Calculated properties

Formula, Symmetry, System, Method, Remark, Result, expt.
Pd3Ac, "R-3m, #166", -, DFT (r2SCAN), -, "r2SCAN electron-phonon resistivity at 300 K in the lowest-resistivity direction 39.89 μΩ cm; r2SCAN electrical resistivity anisotropy ratio (max/min) 1.71; phonon-limited resistivity at 77 K from the Ziman formula (r2SCAN) 10.22 μΩ cm; temperature coefficient of resistivity (TCR) due to electron-phonon scattering at 300 K, calculated with r2SCAN 0.341 % per K; Drude transport lifetime τtr at T = 300 K 14.2 fs; r2SCAN plasma frequency 2.73 eV", -
GdYbLuO4, Pmc21, -, DFT (r2SCAN), -, crystal density 9.81 g cm⁻³; cohesive energy (E_coh) 6.70 eV/atom, -
GeSiO4, R3, -, DFT (r2SCAN), -, crystal density 2.38 g cm⁻³; energy relative to competing phases 62 meV/atom; cohesive energy (E_coh) 5.68 eV/atom, -
AlPtTi2, "I4/mmm, #139", -, DFT (r2SCAN), -, DOS near EF (about ±0.2 eV) 1.113 states/eV per atom; average vF 3.594 10⁵ m/s; orientationally averaged unscreened plasma frequency 5.592 eV; Drude ħω_p (ab-plane component) 5.967 eV; c-axis Drude plasma frequency 4.755 eV; direction-averaged ρλ 6.822 10⁻¹⁶ Ω m², -
MgMnVTe3, Amm2, "double counting: following, kelvin: 600", PBEsol+DMFT at 600 K, -, "spectral weight on magnetic ions normalised to the total at the poorer edge of the DMFT energy gap, assigned 0 if there is no gap or a broad band sets it 0.0 %", -
3R-CuLaO2, -, -, PET-OMAD-S (machine-learned potential), -, lowest zone-centre optic mode frequency (negative when imaginary) 101.0 cm⁻¹, -
Ru2GeHf, "P4/mmm, #123", -, DFT (r2SCAN), -, average vF 2.680 10⁵ m/s, -
AlGaO3, "Cm, #8", -, HSE06@PBE, -, calculated band gap 4.7 eV, "AlGaO3 (alloy, R-3c): band gap 6.45 eV (film, XPS energy-loss onset)"
V2CuNaO6, "C2/c, #15", -, DFT (r2SCAN), -, crystal density 3.80 g cm⁻³; energy relative to competing phases 2 meV/atom; cohesive energy (E_coh) 5.34 eV/atom, -
ZrRhAs, Pnma, -, DFT (r2SCAN), -, crystal density 9.02 g cm⁻³; cohesive energy (E_coh) 5.83 eV/atom; Fermi-level density of states 0.07 per eV per atom, -
GaTi2N, "P63/mmc, #194", -, "r2SCAN, for the best-conducting or the mean polarisation", above a zero of ε1 at 0.63 eV that is too damped to count, lowest plasmon energy for the electric field along the most conductive direction or averaged over directions 15.84 eV, -
CsPdAgAs2, P21/m, -, DFT (r2SCAN), -, crystal density 5.42 g cm⁻³; cohesive energy (E_coh) 2.95 eV/atom; Fermi-level density of states 0.19 per eV per atom, -
TiKBr3, "P63/mmc, #194", -, r2SCAN+rVV10, -, maximum local moment m_max 1.42 Bohr magnetons; saturation magnetization 0.00 T, -
Cu2AgAsTe4, "I-42m, #121", -, isotropic Eliashberg theory in PBEsol, -, superconducting critical temperature Tc from the isotropic Eliashberg equations 0.0 K, -
Ga2Rh5As, "Pbam, #55", -, DFT (r2SCAN), -, crystal density 10.85 g cm⁻³; energy relative to competing phases 12 meV/atom; cohesive energy (E_coh) 5.02 eV/atom; Fermi-level density of states 0.67 per eV per atom, -
fcc lanthanum, -, -, DFT (r2SCAN), -, magnetic moment per atom 0.0 μB per atom, -
KSb(AsO4)2, P-3m1, -, DFT (PBE), -, crystal density 3.45 g cm⁻³; energy relative to competing phases 80 meV/atom; cohesive energy (E_coh) 4.14 eV/atom, -
BaCl2, Fm-3m, on the lattice of SrCl2, DFT (PBEsol), -, Hill-averaged shear modulus GH 14.37 GPa; polycrystalline Young's modulus (Hill) 40.06 GPa; C11 88.35 GPa; C12 50.40 GPa; C44 11.92 GPa, -
stannite CuZn2InS4, I-42m, -, hybrid DFT (HSE06), -, calculated band gap 2.0 eV, -
CeLiNH2, "Cmcm, #63", -, r2SCAN+rVV10, -, magnetic moment per atom 0.0 μB per atom, -
MoSb2O6, "Pc, #7", -, "r2SCAN, of the electrons alone, at long wavelengths", -, linear birefringence 0.247; refractive index 2.410, -
cristobalite-type boron phosphate, -, +3% (100) biaxial strain, DFT (PBEsol), -, bulk elastic modulus 47 GPa, "BPO4 (I-4): bulk modulus 56 GPa (powder, high-pressure X-ray diffraction)"
InTe, P63/mmc, -, r2SCAN+rVV10, -, hyperbolic bandwidth 0.00 eV; C*ab 8; color coordinate L* 72; a* -6; b* -5; lowest principal plasma energy 4.13 eV, -
cubic gallium phosphide, -, -0.5% (001) biaxial strain, HSE06@PBE, -, calculated band gap 2.2 eV, "unstrained GaP (zincblende, F-43m): band gap 2.25 eV (300 K)"